Simulation summary

Al3PN2 (P3m1) / PBEsol / elastic stiffness constant C$_{33}$ 306.1 GPa / elastic stiffness constant C$_{44}$ 47.08 GPa / Poisson's ratio (Hill) 0.313 / H$_{V}$ (empirical estimate) 8.265 GPa / aggregate compressional wave velocity V$_{P}$ 8.276 km s⁻¹ / polycrystalline shear wave velocity 4.316 km s⁻¹
scheelite-type CaMoO$_{4}$ (I4$_{1}$/a) / vdW-DF3-opt2 / elastic stiffness constant C$_{33}$ 129 GPa / elastic stiffness constant C$_{44}$ 35.6 GPa / elastic stiffness constant C$_{66}$ 43.9 GPa; vs experiment: C33 = 126.5 GPa (single crystal), C44 = 36.9 GPa (tetragonal 4/m, single crystal), C66 = 46.1 GPa (single crystal, 293 K)
Cs$_{2}$AgBiBr$_{6}$ (Fm-3m) / LAK / elastic stiffness constant C$_{33}$ 42.1 GPa / elastic stiffness constant C$_{44}$ 6.7 GPa / elastic stiffness constant C$_{66}$ 6.7 GPa; vs experiment: C44 = 8.56 GPa (single crystal, inelastic X-ray scattering)
Cd$_{2}$SnSe$_{4}$ (I-42m) / PBEsol / elastic stiffness constant C$_{33}$ 38.03 GPa / elastic stiffness constant C$_{44}$ 20.68 GPa / Poisson's ratio (Hill) 0.288 / aggregate compressional wave velocity V$_{P}$ 2.786 km s⁻¹ / polycrystalline shear wave velocity 1.520 km s⁻¹ / Θ$_{D}$ (elastic) 164.9 K